Simulation summary

1. Rb2AuF (I4/mcm, no. 140): r2SCAN+rVV10 theoretical Eg^dir 1.52 eV
2. CsZn2F5 (Cc, no. 9), non-spin-polarized: DFT-PBE theoretical Eg^dir 3.65 eV
3. Zr3Rh2IrBi3 (P3m1): DFT-HSE06 theoretical Eg^dir 1.44 eV
4. Tl2AgSbSe4 (I-42m): DFT-r2SCAN theoretical Eg^dir 1.00 eV
5. BaP2O6 (Pc): DFT-HSE06 theoretical Eg^dir 7.23 eV
6. ζ-V2O5 (C2/m, no. 12): DFT-HSE06 theoretical Eg^dir 3.25 eV [observed: V2O5 (Pmmn): smallest direct gap = 2.3 eV (powder, diffuse reflectance)]
7. Bi2Ge2O7 (P-1, no. 2): DFT-HSE06 theoretical Eg^dir 4.00 eV
8. CsNbF6 (Fm-3m, no. 225): DFT-HSE06 theoretical Eg^dir 7.92 eV, mass density 2.35 g/cm^3